formula & symmetry & case & method & remark & result & lab value \\
\hline
monoclinic Ni₅Pd₃Si₈ & #6 & - & PBE & - & calculated band-gap energy 0.00 eV & - \\
Li5TiP3 & Imm2 & - & r2SCAN+rVV10 & - & calculated Kane energy at the minimum direct band gap 0.34 eV & - \\
galena (lead sulphide) & #225 & at p = 1.5 GPa & PBEsol & without LO-TO splitting & highest-frequency Γ mode without LO–TO splitting 87 1/cm & PbS (Fm-3m) at ambient pressure: highest zone-centre phonon 65.04 cm⁻¹ (300 K, zone-centre TO phonon) \\
triclinic Ba₃O₈Ti₂ & #1 & - & r2SCAN & - & crystallographic density Dx 5.54 g/cc; decomposition energy (negative if stable) 44 meV atom⁻¹; cohesion energy 6.00 eV per atom & - \\
ZnBeSi2O6 & C222 & - & r2SCAN & - & calculated band-gap energy 4.69 eV & - \\
trigonal C₂HfSi & #156 & uniaxial [1-100] strain of -0.8% & r2SCAN & - & electron effective mass 0.33 m_0 & - \\
GaAs grown at 520 °C (anion share 0.6) with Mg at a doping level of 10^16.7 cm⁻³ & - & - & r2SCAN & - & log10 of the hole concentration in cm⁻³ 16.69; acceptor level EA 0.0208 eV; chemical-potential supersaturation -0.547 eV & - \\
PbCdF4 & R-3m & - & HSE06 & - & calculated Eg (direct) 5.55 eV & - \\
tetragonal BaPRu & #129 & - & r2SCAN & - & mean atomic volume 27.4 Å³ per atom & - \\
Ti2TcH2 & I4/mmm & - & phonons alone in r2SCAN, at 300 K & - & r2SCAN electron mean free path at 300 K 10.0 nm & - \\
CuMn2F6 & Cc & - & r2SCAN+U & - & crystallographic density Dx 4.53 g/cc & - \\
beta-tantalum oxynitride & - & - & r2SCAN & - & shear modulus G 142 GPa; E 366 GPa & - \\
zinc-blende CdTe & F-43m & +2.4% biaxial strain in the (001) plane & PBE+D3(BJ) & - & calculated band-gap energy 0.50 eV & unstrained CdTe (cubic, F-43m): band gap 1.45 eV \\
tetragonal O₄Sn₂Th & #139 & - & HSE06 & - & calculated band-gap energy 2.05 eV & - \\
orthorhombic Ca₂Co₂Ge₅V & #72 & - & r2SCAN & - & crystallographic density Dx 6.00 g/cc; cohesion energy 4.15 eV per atom; total DOS at the Fermi energy 0.50 per eV per atom & - \\
chalcopyrite-type LiN₂P & - & uniaxial [100] strain of +1% & PBE & doubtful & directional harmonic mean hole mass ⟨1/mh*⟩⁻¹ 1.214 m_0 & - \\